DFT results

Within SOGGA, AlW (P4/nmm, no. 129) is found to have a volume per atom of 15 Å3/atom.

Al$_{5}$CuTi$_{2}$ (P4/mmm, no. 123) was studied in LDA, where its volume per atom equals 15 Å3/atom.

Be$_{2}$Cd$_{3}$Se$_{5}$ (Imm2, no. 44) was studied in PET-OMAD-S (machine-learned potential), where its volume per atom equals 23 Å3/atom.

Within HSE06, Hf$_{2}$MnO$_{5}$ (Cmcm, no. 63) is found to have a volume per atom of 14 Å3/atom.

orthorhombic AgCNS (Pnnm) was studied in PBEsol, where its volume per atom equals 20 Å3/atom. Experimentally, AgCNS (Pnnm) has a volume of 20.16 Å³/atom (diffraction).

Within r2SCAN, BiC$_{4}$Li$_{4}$ (P3m1, no. 156) is found to have a volume per atom of 14 Å3/atom.

Within PET-OMat-S (machine-learned potential), Ca$_{2}$H$_{4}$Pt (I4/mmm, no. 139) is found to have a volume per atom of 12 Å3/atom.

Within r2SCAN, RaMgSbH (P3m1) is found to have a volume per atom of 27 Å3/atom.